Calculated properties

According to r²SCAN, Au$_3$Pd$_{12}$Nb (P4/mmm) has a magnetization of 0.049 T and a spin polarisation at the Fermi level of -18 %.
At the r²SCAN+rVV10 level, C9H6Cu3O9 (P21/m) shows an average atomic basin volume of copper from Bader analysis of 10.4 Å^3, an average atomic basin volume of hydrogen from Bader analysis of 4.6 Å^3, an average atomic basin volume of carbon from Bader analysis of 8.1 Å^3 and an average atomic basin volume of oxygen from Bader analysis of 14.5 Å^3.
According to EV93, B20 RuSi (+2.4% uniaxial deformation along [110]) has a theoretical min. direct gap of 0.313 eV. Experimentally, unstrained RuSi (P213) has a band gap of 0.26 eV (electrical transport).
At the r²SCAN level, TiFeRhGa (F-43m) shows an average atomic basin volume of titanium from Bader analysis of 9.1 Å^3, an average atomic basin volume of iron from Bader analysis of 13.1 Å^3, an average atomic basin volume of rhodium from Bader analysis of 18.0 Å^3 and an average atomic basin volume of gallium from Bader analysis of 12.3 Å^3.
At the r²SCAN level, FeMn$_4$Nb (F$\bar{4}$3m) shows an unscreened intraband plasma energy of 2.34 eV, a lowest plasmon excitation energy of 10.49 eV, a solar absorptance of an opaque sample of 37 %, a daylight transmittance of a 10 nm film of 13 % and an average interband ε₂ between 800 and 2500 nm of 55.
According to r²SCAN, Ba4IrIn (C2/c) (remark: elastically unstable) has a crystal density of 5.97 g/cc.
At the SG4 level, Mg$_4$CsP$_2$As (P4/mmm) shows a min. optical phonon freq. at Γ (imag. as negative) of 37.76 cm^-1.
At the r²SCAN level, In4NP2As (Pm) shows a cell parameter a of 7.013 Å, a length of lattice vector b of 4.048 Å and a c of 7.037 Å.
According to r²SCAN, Zn$_3$AgTi$_2$ (P4/mmm) has a G of 55.9 GPa, an elastic modulus of 144 GPa, a transverse contraction ratio of 0.29, a crystal density of 7.16 g/cc, a bulk modulus B of 112 GPa and a Ranganathan–Ostoja-Starzewski anisotropy index of 0.90.
At the r²SCAN+rVV10 level, stannite-type MnCu$_2$GeTe$_4$ shows an in-plane (ab) hole effective mass of 0.70 m0 and a hole effective mass along the c axis of 0.55 m0.
According to r²SCAN+rVV10, Ba$_2$NCl (R$\bar{3}$m) has an E$_{hull}$ of 0.0 meV per atom, a cohesive energy (E$_{coh}$) of 4.30 eV per atom and a crystal density of 4.93 g/cc.
At the PET-OMAD-S (machine-learned potential) level, Nb2Ru (I4/mmm) shows a bulk modulus of 206 GPa.
At the r²SCAN level, In$_2$IrBa (Cmcm) ((001) in-plane biaxial strain of -0.5%) shows a volume per atom of 26.2 Å^3/atom. When unstrained In2IrBa (Cmcm) is measured, the volume is 25.71 Å³/atom (diffraction).
At the r²SCAN+U+rVV10 shifted to the HSE06 gap level, FeCo$_9$O$_{20}$ (P$\bar{1}$) shows a theoretical onset–gap separation (E$_{onset}$ − E$_{gap}$) of 0.09 eV, an optical absorption edge at 10 μm⁻¹ (direct transitions only) of 1.74 eV, an optical absorption coefficient for vertical transitions at a wavelength of 589 nm of 2.8 per μm and an ideal solar cell efficiency η (thickness L = 0.5 μm, direct absorption) of 25.6 %.
At the r²SCAN level, PtNi2Cu3 (P3m1) (remark: doubtful) shows a min. optical phonon freq. at Γ (imag. as negative) of 52.06 cm^-1.
At the HSE06+BSE level, V$_2$CaBa$_2$O$_8$ (R$\bar{3}$m) shows a lowest direct exciton binding energy of 1.942 eV, an E$_X$ (lowest bright state) of 3.795 eV and a real part of the complex refractive index at 589 nm with excitonic effects of 2.003.
At the r²SCAN level, Ag$_5$Ca (F$\bar{4}$3m) shows an Ag 4d electron count per atom (filled states) of 9.9 and a normalized first moment of the occupied Ag 4d projected density of states about E$_F$ of -4.91 eV.
At the r²SCAN with HSE06 band edges level, antisite nitrogen on the indium sublattice in Ga$_3$InN$_4$ (P3m1) (Δμ from equilibrium with the host's decomposition products) shows an E$_{form}$ (E$_F$ at midgap) of 3.99 eV.
According to HSE06, NiCu$_2$F$_6$ (C2/m) has a theoretical band gap of 3.95 eV.
According to r²SCAN+rVV10, K3LiPa2S6 (C2/m) has a net magnetic moment μ of 0.00 Bohr magnetons per atom.
At the r²SCAN+rVV10 level, C$_{14}$H$_{12}$CoN$_2$O$_{10}$ (P$\bar{1}$) shows a Curie-Weiss temperature θ$_{CW}$ of -0.96 K.
According to r²SCANh, Al$_2$MgO$_4$ spinel has a theoretical band gap of 7.10 eV.
At the r²SCAN level, ZnSr$_2$Ge$_3$ (P6$_3$/mmc) shows a G of 35.8 GPa, an elastic modulus of 87.3 GPa, a transverse contraction ratio of 0.22, a crystal density of 5.11 g/cc, a bulk modulus B of 50.4 GPa and a Ranganathan–Ostoja-Starzewski anisotropy index of 0.16.
At the HSE06 level, CrRb$_2$Te$_3$O$_{12}$ (R$\bar{3}$m) shows a theoretical band gap of 2.31 eV.
At the r²SCAN with HSE06 band edges level, antisite nitrogen on the oxygen sublattice in Sr$_3$P$_6$O$_6$N$_8$ (P$\bar{3}$) shows a zero-phonon line for electron capture in charge state 0 of 4.63 eV, a reorganization energy for electron capture by the q = 0 defect of 1.30 eV, a mean phonon energy ħω for electron capture at q = 0 of 81 meV, a lower limit of the Huang-Rhys parameter for electron capture at q = 0 of 16.1 and a peak photon energy emitted if electron capture by the 0 charge state is radiative of 3.32 eV.
According to r²SCAN, CaMgAu (P4/nmm) has a bulk modulus of 52 GPa.
According to HSE06, a titanium substitutional on hafnium adjacent to an aluminum substitutional on hafnium in ferroelectric orthorhombic HfO$_2$ has a (0/-1) CTL above the VBM of 1.02 eV, a (0/-1) CTL below the CBM of 5.06 eV, a (-1/-2) CTL above the VBM of 4.02 eV, a (-1/-2) CTL below the CBM of 2.06 eV, a (-2/-3) CTL above the VBM of 5.31 eV and a (-2/-3) CTL below the CBM of 0.77 eV.
At the r²SCAN level, the (001) surface plane of ErFe₂Ge₂ (#139) (outermost layer a half-occupied layer of Er, subsurface Ge) shows a vacuum work function of 3.19 eV.
According to HSE06, Mo<sub>3</sub>Ru<sub>3</sub>AgAl (Pmm2, #25) (sheared by +3% between the [010] and [001] axes) has a theoretical band gap of 0.00 eV.
According to r²SCAN, Ni$_2$CaSrAs$_2$ (P$\bar{3}$m1) has an ε$_1$ at 633 nm of -0.08 and an imaginary part of the dielectric function at 633 nm of 4.9.
At the r²SCAN level, zircon-type VYO$_4$ shows an average atomic basin volume of yttrium from Bader analysis of 12.0 Å^3, an average atomic basin volume of vanadium from Bader analysis of 7.4 Å^3 and an average atomic basin volume of oxygen from Bader analysis of 15.1 Å^3.
At the r²SCAN level, Al$_5$IrSr (P4/mmm) shows an electronic DOS at the Fermi energy of 0.28 per eV per atom.